Simulation summary

r2SCAN+U+rVV10 gives CsNiCl₃(112̄0) (space group P6₃/mmc, no. 194) (terminated by a half layer of CsNiCl over Cl) an energy of the lowest unoccupied surface state below the CBM of 1.08 eV and a scalar surface stress ½ Tr f (positive if tensile) of 0.1 N/m.
r²SCAN predicts that Ti₃Co₄In (space group R3̄m, no. 166) has an imaginary part of the interband dielectric function at 0.5 eV of 51, an imaginary part of the interband dielectric function at 0.75 eV of 21, an imaginary part of the interband dielectric function at 1 eV of 13, an imaginary part of the interband dielectric function at 1.25 eV of 13, an imaginary part of the interband dielectric function at 1.5 eV of 19 and an imaginary part of the interband dielectric function at 2 eV of 28.
r²SCAN predicts that PdAgZnGa (space group F4̄3m, no. 216) has a 450 nm reflectance of 45 %, a 550 nm reflectance of 43 %, a 633 nm reflectance of 76 % and a 650 nm reflectance of 80 %.
r2SCAN+U+rVV10 shifted to the HSE06 gap predicts that Cs₂RbTiCl₆ (space group C2/m, no. 12) has a refractive index at 589 nm for light polarized along b of 1.70, a refractive index (589 nm, 67° from c) of 1.71 and a principal refractive index at 589 nm (22° from a) of 1.71.
PBEsol predicts that Pt₃Cu₂ (space group C2/m, no. 12) has a lattice parameter a of 4.685 Å, a b of 2.701 Å, a lattice parameter c of 10.99 Å, a mass density of 17.19 g/cm³, an average nearest-neighbor distance ⟨d_NN⟩ of 2.581 Å and an avg. distance from Pt to its 12 NNs of 2.733 Å.
PBEsol predicts that Ni₂AuCu (space group P4/mmm, no. 123) has a cell volume per atom of 12.3 Å3/atom.
r2SCAN+rVV10 gives La8Sb3AsTe4 (space group R-3m) a Re ε_r at 633 nm wavelength of 8.5 and an ε_2 at 633 nm of 4.3.
CHGNet 0.3.0 (machine-learned potential) gives Ni₃V₂O₈ (space group P1̄, no. 2) a cell volume per atom of 12.5 Å3/atom. In the lab, Ni3V2O8 (Cmce) shows a volume of 10.65 Å³/atom (diffraction).
r²SCAN predicts that SrMgNiH₄ (space group P2₁3, no. 198) (remark: signs depend on the cell's orientation) has an electronic contribution to the Pockels coefficient r41 of -1.65 pm/V.
HSE06 predicts that the (11-20) surface of Sc2SbTe (space group P63/mmc) (4.1 Å film) (remark: doubtful: it includes the strain energy of another functional's geometry) has a specific surface energy of 0.62 J m⁻².
r²SCAN predicts that CrW₂TeO₁₂ (space group P1, no. 1) has an effective mass of holes in a direction inclined at 6° to [110] of 2.5 mₑ, an effective mass of holes in a direction inclined at 2° to [11̄0] of 3.1 mₑ and an effective mass of holes at 6° to the ab-plane normal of 10 mₑ.
r2SCAN+rVV10 gives LaZnAsSe (space group R-3m) a Zn quadrupolar coupling magnitude of 2.85 MHz, a highest Zn NQR frequency of 0.855 MHz, an As-site V_zz of -6.68 ×10²¹ V/m², a η_Q(As) of 0.00, an As quadrupolar coupling magnitude of 50.2 MHz and a highest As NQR frequency of 25.1 MHz.